Computed values

orthorhombic Ga2Se3 in Imm2 by HSE06 + SOC => undoped carriers of each sign (900 K) 1.7e+15 per cm³
amorphous Al86Nb9W5 oxide by r2SCAN with HSE06's shift (remark: a learned potential made the glass) => calculated Tauc gap 4.409 eV, refractive index at 633 nm 1.782
NaRbSb2Zn2 in P-3m1 by PET-OMat-S (machine-learned potential) => lowest optical phonon at the zone centre (negative if imaginary) 37.53 cm⁻¹, mean lattice thermal conductivity at 300 K 0.921 W/(m K), lattice thermal conductivity across the c axis at 300 K 1.265 W/(m K), lattice thermal conductivity along the c axis at 300 K 0.233 W/(m K), mean lattice thermal conductivity at 300 K with a single isotope of each element 0.928 W/(m K)
CaPt2Al3 in C2/m by r2SCAN meta-GGA => mean Bader charge (Ca) 1.44 e, mean Bader charge (Pt) -3.44 e, mean Bader charge (Al) 1.81 e
O3RuSr in R-3c by r2SCAN meta-GGA => nearest neighbours (Ru–O) 1.99 Å, nearest neighbours (Sr–O) 2.50 Å
AsCa4I5 in C2/m by diffusion Monte Carlo on cohesion (with LDA's fixed nodes) => cohesive energy by diffusion Monte Carlo 3.54 eV per atom
Ca3Cu6Si2 in Im-3m by r2SCAN meta-GGA => hydrostatic bulk modulus 80.8 GPa
glassy (B2O3)0.5(Al2O3)0.29(Y2O3)0.21 by r2SCAN+rVV10 (remark: a learned potential made the glass) => density 3.217 g/cm³, Young's modulus 90.5 GPa, mean coordination of the cations 4.39, mean bond length 1.832 Å, formation energy -3.04 eV/atom
tetragonal Fe2B in I4/mcm, at 8 GPa by HSE06 hybrid DFT => volume 9 Å³ per atom [experiment: Fe2B (I4/mcm) at ambient pressure: volume = 9.24 Å³/atom (diffraction)]
Al3FeZr in Pnma by r2SCAN meta-GGA (remark: metallic, and in good metals electrons carry most of the heat) => bulk over shear modulus 1.64, longitudinal sound speed 6.54 km/s, transverse sound speed 3.79 km/s, mean sound speed 4.21 km/s, Debye temperature 493 K, minimum lattice thermal conductivity 1.2 W/(m K)
Pd5PtY4 in C2/m by r2SCAN meta-GGA => colour CIELAB (L*) 74, colour CIELAB (a*) 3, colour CIELAB (b*) 1, colour CIELAB (C*) 4
MgO3Zn2 in Imm2 by rigid-ion Morse (force field) => volume 12 Å³ per atom
calcio-olivine (Ca2O4Si), holes by r2SCAN + SOC => Seebeck coefficient at 900 K (doping 1e+18 per cm³) 819 μV/K, Seebeck coefficient at 900 K (doping 1e+19 per cm³) 621 μV/K, Seebeck coefficient at 900 K (doping 1e+20 per cm³) 422 μV/K, Seebeck coefficient at 900 K (doping 1e+21 per cm³) 226 μV/K
Cl9Cs3Mn2Pb in P-3m1 by r2SCAN+U+rVV10 => mean electron mass 0.83 electron masses
SrAu3In4 in P4/mmm by r2SCAN meta-GGA => interband ε2 (0.5 eV) 51, interband ε2 (0.75 eV) 48, interband ε2 (1 eV) 37, interband ε2 (1.25 eV) 28, interband ε2 (1.5 eV) 21, interband ε2 (2 eV) 18
B2GeNi2O6 in R-3 by r2SCAN+U+rVV10 => calculated band gap 3.0 eV
GeSc2Te4 (001) surface in P-1, film 6.4 angstroms in thickness by HSE03+SOC (remark: doubtful: it includes the strain energy of another functional's geometry) => surface energy 0.6 J/m²
BaCl6Pt in C2/c, missing Ba atom, at the chemical potentials of the host's decomposition phases by r2SCAN+rVV10 with HSE06 band edges => formation energy with Fermi level at valence band top (charge -1) 4.38 eV, formation energy with Fermi level at valence band top (charge -2) 6.09 eV
Cs2Rb2BeSb2 in R-3m by r2SCAN+rVV10 => energy of formation -0.5 eV per atom
Ag3Au2Sn in Fddd by r2SCAN meta-GGA => interband ε2 (0.5 eV) 111, interband ε2 (0.75 eV) 69, interband ε2 (1 eV) 39, interband ε2 (1.25 eV) 26, interband ε2 (1.5 eV) 17, interband ε2 (2 eV) 13
CaRhZn in C2/m, Ag at the Zn position, 1-in-12 replacement by rev-vdW-DF2 (remark: doubtful: it includes the strain energy of another functional's geometry) => substitution energy 0.6 eV
Ca4InIr in C2/c by r2SCAN meta-GGA => reflectance (450 nm) 42 %, reflectance (550 nm) 53 %, reflectance (633 nm) 62 %, reflectance (650 nm) 62 %
Ag4Ba5Mg4 in I4/m by r2SCAN meta-GGA (remark: metallic, and in good metals electrons carry most of the heat) => bulk over shear modulus 2.64, longitudinal sound speed 2.83 km/s, transverse sound speed 1.42 km/s, mean sound speed 1.59 km/s, Debye temperature 148 K, minimum lattice thermal conductivity 0.31 W/(m K)
Tl3U3VS8 in R-3m by r2SCAN+rVV10 => sizes of spin moments (with spin-orbit coupling, U) 2.02 μB, sizes of spin moments (with spin-orbit coupling, V) 2.31 μB, net spin moment (with spin-orbit coupling) 9.63 μB per formula unit
Bi3PZr5 in P6_3/mcm by r2SCAN meta-GGA => calculated band gap 0.0 eV
Nb4Ta5 in Fmmm by r2SCAN meta-GGA (remark: metallic, and in good metals electrons carry most of the heat) => bulk over shear modulus 3.68, longitudinal sound speed 4.46 km/s, transverse sound speed 1.99 km/s, mean sound speed 2.25 km/s, Debye temperature 255 K, minimum lattice thermal conductivity 0.68 W/(m K)
Cr2Li2MnO24P6Ti2 in P-1 by r2SCAN+U => electrons per atom (filled shells, P 3p) 1.0, band centre from the valence band top (filled shells, P 3p) -5.84 eV, electrons per atom (filled shells, O 2p) 5.0, band centre from the valence band top (filled shells, O 2p) -3.59 eV
BiCa in P4/mmm by r2SCAN+rVV10 => mean Bader charge (Ca) 1.36 e, mean Bader charge (Bi) -1.36 e
TaV4W5 in P4/mmm by r2SCAN meta-GGA => energy of formation -0.1 eV per atom
AgAuBaF6 in C2 by r2SCAN meta-GGA => electron Frohlich coupling 6.76, hole Frohlich coupling 5.03, hole polaron binding 134 meV, mean longitudinal polar phonon 25 meV
Bi2Pd9Sc in P4/mmm by r2SCAN meta-GGA => field gradient Vzz (Sc) 0.68 ×10²¹ V/m², field gradient's asymmetry (Sc) 0.00, quadrupole coupling size (Sc) 3.61 MHz, highest NQR line (Sc) 0.774 MHz, field gradient Vzz (Bi) 7.97 ×10²¹ V/m², field gradient's asymmetry (Bi) 0.00
Ca2Ga2S5 in P-3m1 by r2SCAN+D3(BJ) => lowest optical phonon at the zone centre (negative if imaginary) 42.38 cm⁻¹